DFT results

1. rhombohedral RbZn₂BO₃Br₂ [R32]: r²SCAN highest infrared-active longitudinal optical mode frequency 1310 cm^-1
2. tetragonal AlPtSc₂S [P4/nmm]: r²SCAN abs(C_Q) for S 3.78 MHz, highest ν_NQR(S) 1.89 MHz
3. tetragonal WSi₂, (1 1 0)-oriented surface, top layer WSi₂, then WSi₂: r²SCAN surface energy γ 2.44 J m-2
4. monoclinic V₄Ba₂Te₃O₁₈ [C2/c]: HSE formation enthalpy -2.13 eV/atom
5. MoTe₂/HfNCl van der Waals heterostructure: r2SCAN+rVV10 with HSE06 band edges E_c(MoTe₂) - E_c(HfNCl) 0.442 eV
6. VCoNiRh [Pmmm]: r²SCAN resistivity–mean free path product along the worst axis 15.1 ×10⁻¹⁶ Ω m², spin polarization P of the electric current -60 %
7. hexagonal ZrCaB₄ [P6/mmm]: r²SCAN real part of the dielectric constant at a wavelength of 633 nm 6.8, ε″(633 nm) 8.7
8. monoclinic MgNaBO₃ [C2/c]: r²SCAN mean atomic volume 9.8 Å³ per atom [lab value: volume 10.02 Å³/atom (295 K, diffraction)]